DFT results

Task: estimate the r2SCAN+U+rVV10 result for TlSn2VBr8 (P-1).
Answer: V/N 31.3 Å³/atom

Task: estimate the r²SCAN result for vacancy-ordered double perovskite Cs₂PtBr₆ (Fm3̄m, #225).
Answer: V/N 35.0 Å³/atom

Q: What does r2SCAN+U give for NiCo₂F₆ (P4₂/mnm, #136)?
A: The V/N is 11.5 Å³/atom.

Q: What does optB88-vdW give for CaSrZr2O6 (I-42m) (at 4 GPa)?
A: The V/N is 13.3 Å³/atom.

Task: estimate the SevenNet-0 (machine-learned potential) result for CdAlSiN₃ (P2₁, #4) ((100)-plane biaxial strain: -1.5%).
Answer: V/N 11.4 Å³/atom

Q: What does r²SCAN give for C15 ZrCo₂ (Fd3̄m, #227)?
A: The V/N is 14.0 Å³/atom.
Measurements on it find a volume of 13.89 Å³/atom (diffraction).

Task: estimate the r²SCAN result for La₄As₃S (Cmmm, #65).
Answer: V/N 28.7 Å³/atom

Q: What does PET-MAD-S 1.6 (machine-learned potential) give for BaCuYSe3 (P21/m)?
A: The V/N is 27.2 Å³/atom.

Task: estimate the LDA result for In₂S₃ (R3̄c, #167).
Answer: V/N 21.5 Å³/atom
When In2S3 (R-3c) is measured, the volume is 21.83 Å³/atom (diffraction).

Task: estimate the GGA-PBEsol result for CuCaAlSe₃ (Cm, #8).
Answer: V/N 24.9 Å³/atom

Q: What does r²SCAN give for SrMg₂H₆ (P4/mmm, #123)?
A: The V/N is 12.7 Å³/atom.

Task: estimate the EAM (force field) result for AgTi₄ (R3̄m, #166).
Answer: V/N 17.9 Å³/atom

Q: What does PET-OMat-S (machine-learned potential) give for Ga₅AlP₄Sb₂ (Pmm2, #25)?
A: The V/N is 23.6 Å³/atom.

Task: estimate the MACE-MPA-0 (machine-learned potential) result for hexagonal Mn₃Ga.
Answer: V/N 12.5 Å³/atom

Q: What does GGA-PBEsol give for VWMnGe (F4̄3m, #216) (remark: not the ground state; doubtful)?
A: The V/N is 13.2 Å³/atom.

Q: What does r2SCAN+rVV10 give for CdZn₃(CN₂)₄ (I4̄2m, #121)?
A: The V/N is 13.6 Å³/atom.